HSE06 hybrid DFT gives F$_{\mathrm{S}}$ in Dy$_2$OS$_2$ (space group Pnma, #62) (Wyckoff 4c, x = 0.4, y = 0.25, z = 0.01) (remark: further charges may be stable; 4f levels left out) a (+1/0) level relative to the valence band maximum of 3.10 eV and a (+1/0) level's depth below the conduction band minimum of 0.03 eV. r2SCAN+U predicts that Ta$_2$MnZn$_2$O$_8$ (space group C2/c, #15) (T/K = 300) has a heat-carrier mean free path (median) of 41 nm, a v$_{median}$ of heat-carrying phonons of 2.4 km s⁻¹ and a τ$_{median}$ of heat-conducting phonons of 16 ps. r2SCAN+U gives FeSr$_2$O$_3$Cl (space group P4/nmm, #129) an E$_{hull}$ of 0.0 meV per atom and a theoretical density of 4.70 g cm⁻³. r2SCAN+rVV10 with HSE06 band edges predicts that V$_{\mathrm{Cu}}$ in MoCu$_2$Se$_4$ (space group P$\bar{4}$2m, #111) has a no. of unpaired electrons for defect charge 0 of 1 and a no. of unpaired electrons for defect charge -1 of 0.00. r2SCAN+D4+SOC gives Cu4Al (space group Cmmm) a formation energy per atom of 0.13 eV/atom. r2SCAN meta-GGA predicts that the Mössbauer signal from 99Ru nuclei in RuFe$_4$Mo (space group F$\bar{4}$3m, #216) has an isomer shift at Ru nuclei with respect to a metallic Ru absorber of -0.18 mm/s and a nuclear quadrupole coupling constant of ruthenium of 0.00 mm/s. r2SCAN+U predicts that Mn$_3$AgO$_8$ (space group C2/m, #12) has a d ln M/d ln V of -0.02 and a bulk modulus B of 56.1 GPa. r2SCAN meta-GGA predicts that the ruthenium interstitial in non-crystalline O0.5714In0.1429Ga0.1429Zn0.1429 (averaged over sites) (remark: the same calculation in HSE06 failed its lab check; a learned potential made the glass; only 3 of 6 sites gave a value) has a (+1/0) level relative to the valence band maximum of 2.08 eV and a (+2/0) level relative to the valence band maximum of 2.13 eV. r2SCAN+rVV10 predicts that AgCd$_2$GaS$_4$(100) covered by SrSi$_6$N$_8$(100) has a W$_{sep}$ of 1.76 J/m², a shortest interfacial contact distance of 1.89 Å and an interfacial dipole shift of 0.16 eV. r2SCAN meta-GGA predicts that Au$_2$AgCu$_5$ (space group Pbam, #55) has a Cu 3d partial density of states at the Fermi level per eV per Cu atom of 0.095, an Ag 4d partial density of states at the Fermi level per eV per Ag atom of 0.047 and an Au 5d partial density of states at the Fermi level per eV per Au atom of 0.086. r2SCAN+rVV10 predicts that SnAlAgSe$_4$ (space group I$\bar{4}$, #82) has a G of 15.7 GPa, an E-modulus of 40.8 GPa, a lateral contraction ratio ν of 0.30, a theoretical density of 5.06 g cm⁻³, a bulk modulus B of 34.5 GPa and a universal anisotropy of 1.3. r2SCAN meta-GGA predicts that TiTaNb6 (space group Amm2) has a zz component of the Ti electric-field-gradient tensor in its principal axis system of 0.64 ×10²¹ V/m², a (V$_{xx}$ − V$_{yy}$)/V$_{zz}$ at the Ti site of 0.37, a magnitude of the Ti quadrupole coupling constant of 3.81 MHz, a highest Ti NQR frequency of 0.804 MHz, a zz component of the Ta electric-field-gradient tensor in its principal axis system of 1.09 ×10²¹ V/m² and a (V$_{xx}$ − V$_{yy}$)/V$_{zz}$ at the Ta site of 0.05. optPBE-vdW predicts that gallium(II) telluride (space group Fmm2, #42) (in the unit cell of AlTe) has a theoretical lowest direct bandgap of 0.666 eV. When GaTe (P63/mmc) is measured, the smallest direct gap is 1.45 eV (film, optical transmission). PET-MAD-S 1.6 (machine-learned potential) gives ferroelectric lithium metatantalate ((10$\bar{1}$0) plane strained biaxially by +1.6%) an E(ε) − E(0) of 4.660 meV per atom and an average in-plane stress (tensile positive) of 4.393 GPa. r2SCAN meta-GGA gives Pd$_3$YSi (space group P4mm, #99) a density of electronic states at ε$_F$ of 0.53 per eV per atom. r2SCAN meta-GGA predicts that NaSrCmWO6 (space group F-43m) has a nearest-neighbour W–O distance of 1.90 Å, a nearest-neighbour Na–O distance of 2.11 Å, a closest curium–oxygen separation of 2.84 Å and a nearest-neighbour Sr–O distance of 2.84 Å. r2SCAN meta-GGA gives GaZnAu$_6$ (space group P$\bar{1}$, #2) a zz component of the Zn electric-field-gradient tensor in its principal axis system of 5.48 ×10²¹ V/m², a (V$_{xx}$ − V$_{yy}$)/V$_{zz}$ at the Zn site of 0.27, a magnitude of the Zn quadrupole coupling constant of 16.2 MHz, a highest Zn NQR frequency of 4.79 MHz, a zz component of the Ga electric-field-gradient tensor in its principal axis system of 9.21 ×10²¹ V/m² and a (V$_{xx}$ − V$_{yy}$)/V$_{zz}$ at the Ga site of 0.11. r2SCAN+rVV10 predicts that Au(111)/rhombohedral trifluoride-structured AlF$_3$(10$\bar{1}$0) (remark: this method failed a lab check: a work of adhesion's change between two substrates) has a W$_{sep}$ of 0.20 J/m², an adhesion work (no more than twice the surface energy of the metal) of 0.20 J/m² and a Young contact angle θ$_Y$ of 147 deg. r2SCAN+rVV10 gives Sr2Ag4BiSb3 (space group P-4m2) an electronic density of states N(E$_F$) with SO coupling of 0.25 per eV per atom. r2SCAN+rVV10 predicts that Ba$_2$TeS (space group R$\bar{3}$m, #166) (remark: without LO-TO splitting) has a top zone-centre optical mode of 175 cm⁻¹. r2SCAN+rVV10 gives BiRhTe (space group P213) a theoretical density of 10.45 g cm⁻³, an energy above the lowest-energy combination of other phases of -80 meV per atom and an E$_{coh}$ of 4.06 eV/atom. In the lab, BiRhTe (pyrite type) shows a density of 10.61 g/cm³ (298 K, X-ray density). r2SCAN with HSE06 band edges predicts that Li$_{\mathrm{Sr}}$ in Ca$_3$SrO$_4$ (space group Pm$\bar{3}$m, #221) (remark: further charges may be stable) has an E$_{ZPL}$ (electron capture, initial charge 0) of 4.11 eV, a Franck–Condon relaxation energy on electron trapping by the 0 charge state of 0.97 eV, a mean phonon energy E$_{ph}$ for capture of an electron by the 0 charge state of 48 meV, a lower-bound Huang-Rhys factor for capture of an electron by the defect with charge 0 of 20.1, a classical nonradiative multiphonon (NMP) barrier for electron capture in charge state 0 of 2.54 eV and an E$_{em}$ (radiative e⁻ capture, initial charge 0) of 3.14 eV. r2SCAN meta-GGA predicts that Ga$_3$Fe$_4$V (space group Fmmm, #69) has a nearest-neighbour Fe–Ga distance of 2.52 Å and a nearest-neighbour V–Fe distance of 2.53 Å. r2SCAN+rVV10 predicts that NaKCs$_2$Se$_2$ (space group Ibam, #72) has an E$_{hull}$ of 21 meV per atom, an E$_{coh}$ of 2.82 eV/atom and a theoretical density of 3.76 g cm⁻³.